Calculated properties

Al1 B1 In2 N4 (Amm2) by GGA-PBEsol -> lowest photon energy hν with α ≥ 10 μm⁻¹ 2.246 eV, 589 nm reflectivity 25.12 %, n(589 nm) 2.957, extinction coefficient at 589 nm 0.374, n(193 nm) 2.320, extinction coefficient at 193 nm 1.262
TaMo4Si3 (C2/c), neutral Ta vacancy, 32-atom cell, from the pure elements by optB88-vdW (remark: doubtful: it includes the strain energy of another functional's geometry) -> formation enthalpy 0.85 eV
P-4m2 InGaSb2(112) [zincblende (110)] on I-42d AgGaTe2(110), fit 2 by r2SCAN+rVV10 (remark: not checked against measurements) -> valence band offset ΔE_v (positive if lower in the substrate) 0.46 eV, conduction band offset ΔE_c (positive if lower in the substrate) -0.30 eV
ZnGeO3 (Pnma), B substituting for Ge, 1 in 8 by HLE17 -> cell spin magnetic moment 0.997 Bohr magnetons, maximum atom-resolved spin moment 0.481 Bohr magnetons
N3 Sn1 Sr2 Y1 (P21/m) by r²SCAN -> D_calc 5.26 g cm⁻³, formation energy with respect to competing phases 61 meV atom⁻¹, cohesive energy E_c 4.63 eV per atom
Ag2 Au7 Zn2 (P-1) by r²SCAN -> (ρλ)_max (worst transport axis) 15.2 ×10⁻¹⁶ Ω m²
As1 Mn1 O6 Pt1 (C2/c), evaluated at temperature T = 600 K by r2SCAN+U -> κ_L along a in a single 100 nm grain 5.7 W m⁻¹ K⁻¹, b-axis lattice thermal conductivity of a single 100 nm grain 5.5 W m⁻¹ K⁻¹, κ_L ∥ c (within one 100 nm grain) 2.3 W m⁻¹ K⁻¹
C13H8N2O5 (Fdd2) by r2SCAN+rVV10 -> shortest C–H bond length 1.08 Å, shortest C–O bond length 1.23 Å, shortest O–N bond length 1.23 Å, smallest carbon–carbon separation d_min 1.38 Å
Ge2 Sc6 Se3 Sn1 (C2/m) by r²SCAN -> CIELAB lightness L* 71, a* 0.00, color parameter b* 3, chroma in the CIE L*a*b* colour space 3
Y4Ag2InAl (R-3m) by r²SCAN -> average partial charge on yttrium by Bader partitioning 1.54 e, average partial charge on silver by Bader partitioning -1.37 e, average partial charge on indium by Bader partitioning -1.75 e, average partial charge on aluminum by Bader partitioning -1.67 e
LiCdInSe3 (Cm) by GGA-PBEsol (remark: without LO-TO splitting) -> highest Γ-point phonon frequency 382 1/cm
Mn1 Ni3 (Pmmn) by r²SCAN -> volume 11.2 Å³ per atom [lab value: Mn1 Ni3 (Pm-3m): volume 11.60 Å³/atom (diffraction)]
glassy Ca46Zr54 by r²SCAN (remark: a learned potential made the glass; the alloy has partly unmixed; this method failed its lab check) -> total thermal conductivity at 100 K 1.81 W m⁻¹ K⁻¹, total thermal conductivity at 150 K 2.57 W m⁻¹ K⁻¹, total thermal conductivity at 200 K 3.30 W m⁻¹ K⁻¹, total thermal conductivity at 250 K 4.03 W m⁻¹ K⁻¹, total thermal conductivity at 400 K 6.25 W m⁻¹ K⁻¹, total thermal conductivity at 500 K 7.75 W m⁻¹ K⁻¹
Al5 As2 P1 Se3 (Pmm2) by r²SCAN -> effective electron mass in the a direction 0.33 m₀, m_e*[001] 0.40 m₀, electron effective mass along the b axis 0.74 m₀
Sr5Ca3Co6Fe2O24 (P1) by HSE06 -> calculated spin-resolved band gap (one channel) 1.88 eV
Pd1 Se4 Te1 (C2/m) by r2SCAN+rVV10 (remark: metallic, and in good metals electrons carry most of the heat) -> bulk/shear modulus ratio 1.33, longitudinal sound velocity v_L 2.80 km/s, v_t 1.72 km/s, average sound speed v_avg 1.89 km/s, T_D 193 K, amorphous limit of the lattice thermal conductivity 0.41 W m⁻¹ K⁻¹
YTa3V2Fe12 (I-4m2), u: 6.6, double counting: fixed, bands: pbesol, kelvin: 600 by PBEsol+DMFT at 600 K with U = 6.6 eV and a fixed double counting -> relative DMFT spectral weight of the magnetic ions at the poorer gap edge (taken as 0 for no gap or a gap set by a wide band) 0.00 %
Ba1 S2 Sr1 (P4/nmm) by r2SCAN+rVV10 -> maximum phonon frequency 289 1/cm, zone-center wavenumber ν_LO of the highest longitudinal mode 289 1/cm, average phonon frequency 145 1/cm, first-moment Debye temperature 279 K, largest phonon band gap 0 1/cm, zero-point energy 27.0 meV atom⁻¹
cadmium polonide (CdPo) (F-43m) by r2SCAN+rVV10 -> average on-site force constant of Cd 69 N/m, average on-site force constant of Po 95 N/m
Pnma NiGe(001) on R-3c LaAlO3(01-12) by r2SCAN+rVV10 -> minimum atom–atom distance between film and substrate 1.84 Å
Ba2CaAl2Ge2 (Immm) by r²SCAN (remark: metallic, and in good metals electrons carry most of the heat) -> bulk/shear modulus ratio 1.61, longitudinal sound velocity v_L 3.99 km/s, v_t 2.33 km/s, average sound speed v_avg 2.58 km/s, T_D 248 K, amorphous limit of the lattice thermal conductivity 0.50 W m⁻¹ K⁻¹
Bi12 Fe1 Rh3 (R-3), double counting: fixed, bands: r2scan, kelvin: 600 by r2SCAN+DMFT at 600 K with a fixed double counting, paramagnetic -> paramagnetic DMFT band gap 0.0 eV, largest long-lived local moment along one axis in paramagnetic DMFT 1.04 Bohr magnetons, largest unscreened (instantaneous) local moment along one axis within DMFT 1.88 Bohr magnetons
Ni2 Pd1 Sn4 (R-3m) by r²SCAN -> D_calc 8.69 g cm⁻³, formation energy with respect to competing phases 2 meV atom⁻¹, cohesive energy E_c 4.04 eV per atom, electronic density of states at the Fermi level N(E_F) 0.31 per eV per atom
ZrCuSiAs-type LaZnAsO by r²SCAN -> effective LO phonon energy ħω_LO 36 meV